Simulation summary

* orthorhombic potassium metaniobate, +1.2% equibiaxial strain in (001): DD-RSH-CAM calculated direct band gap 5.364 eV
* Sr2F2ClBr (P4mm), on the lattice of Ba2F2ClBr: HSE calculated direct band gap 6.053 eV
* HgZnSTe (I212121), +1.5% uniaxial strain along [001]: DD-r2SCANH calculated direct band gap 1.211 eV
* Sr3MoO6 (C2/m), -2.25% uniaxial strain along [010]: mBEEF calculated direct band gap 2.961 eV
* C11H24Cl6Ga2Te2 (P-1): LC-ωPBE calculated direct band gap 10.26 eV
* NiAs-type baria (P63/mmc), at p = 16 GPa: LDA calculated direct band gap 2.148 eV; vs observed: BaO (NaCl type, Fm-3m) at ambient pressure: smallest direct gap = 3.98 eV (single crystal, 2 K, direct gap at X point)
* YSc2In2N5 (Cm), +1.5% biaxial strain in the (001) plane: DD-PBE0 calculated direct band gap 2.159 eV
* GaAl4As2Bi3 (I-4m2): TM calculated direct band gap 0.280 eV
* Ca2ScTaO6 (P4/mmm): PBEsol0 calculated direct band gap 4.049 eV
* KZn2BO3Cl2 (R32), -0.75% equibiaxial strain in (0001): PBE0 calculated direct band gap 6.688 eV, total energy per atom referenced to zero strain 0.819 meV atom⁻¹, average in-plane stress (σxx + σyy)/2 (tensile > 0) -0.819 GPa
* Ga4BPAs4 (Imm2): evGW0@r2SCAN calculated direct band gap 0.961 eV
* CaPbSn2O6 (P4/mmm): HSE calculated direct band gap 4.273 eV
* SbPOCl8 (Pnma): HSE06+D3(BJ) calculated direct band gap 3.388 eV
* Rb3TaTe4 (I-43m), +3.6% biaxial strain in the (001) plane, other dimensions held: vdW-DF2 calculated direct band gap 1.303 eV
* orthorhombic tridymite (silicon(IV) oxide) (C2221), sheared by +5.4% between the [001] and [100] axes: N12 calculated direct band gap 6.156 eV; vs observed: unstrained SiO2 (P42/mnm): optical gap = 8.75 eV (single crystal, 290 K, optical absorption threshold)
* MgCu2GeSe4 (I-42m), -1.5% uniaxial strain parallel to [001]: GW (G0W0@HSE06) calculated direct band gap 1.313 eV